DFT results

IrPdGa2 (space group P4/mmm), 193Ir Mössbauer spectrum by DFT-r2SCAN -> Ir isomer shift relative to Ir metal -0.82 mm/s
aluminium arsenide, Au diffusing interstitially, q = -1 by CCSD(T) embedded in RPA+ (remark: The region's orbitals weren't clearly set apart from the rest in both structures, so the two regions may not be alike) -> E_mig for diffusion in three dimensions 0.65 eV
RbNaAgP (space group P2_1/m) by r²SCAN+rVV10 -> effective mass of electrons along the crystallographic b axis 0.13 mₑ, electron effective mass along a direction 15° from [100] 0.69 mₑ, effective mass of electrons at an angle of 15° to the normal of the ab plane 0.78 mₑ
C6H6N4O8 (space group P-1) by r²SCAN+rVV10 -> atomic volume 8.6 Å³ per atom; vs experiment: volume 9.03 Å³/atom (200 K, diffraction)
InAl2Ge2 (space group P-3m1) by DFT-r2SCAN -> bulk elastic modulus 55 GPa
ordered Sn2.5Si0.5N4 (space group Pm) by DFT-r2SCAN (remark: doubtful) -> harmonic mean of the directional hole effective masses 1.697 mₑ
Y6Rh2Ag (space group Immm) by DFT-r2SCAN -> free-carrier plasma frequency 1.36 eV, square root of the mean-square Fermi velocity 1.39 ×10⁵ m/s, figure of merit ρ_0λ 40.6 ×10⁻¹⁶ Ω m², lowest free-carrier plasma energy 1.23 eV, largest principal plasma frequency 1.50 eV, best-axis ρλ 34.6 ×10⁻¹⁶ Ω m²
NiSnF6 (space group R-3) by r²SCAN+U -> S11 + S12 at 0 K 32.6 1/TPa, elastic compliance S13 at 0 K -9.49 1/TPa, elastic compliance S33 at 0 K 16.4 1/TPa
wurtzite ZnSe (space group P63mc), Al on Zn's site by DFT-HSE06 -> (0/+1) level relative to the valence band maximum 2.43 eV, (0/+1) level's depth below the conduction band minimum 0.02 eV; vs experiment: ZnSe (F-43m): defect level below the conduction band 25.6 meV (for Al, donor), defect level below the conduction band 0.026 eV (for Al, donor, optical)
La4Pt3AuGe8 (space group Cm) by PET-MAD-S 1.6 (machine-learned potential) -> atomic volume 21.4 Å³ per atom
Cs4Cu3Ag (space group Pmm2), +2% biaxial strain in the (001) plane by DFT-r2SCAN (remark: without LO-TO splitting) -> ω_max(Γ) 207 cm-1
Ga3N2O2F11 (space group C2/m), (11-1) slab by r²SCAN+rVV10 (remark: may be polar) -> γ_surf 0.55 J/m2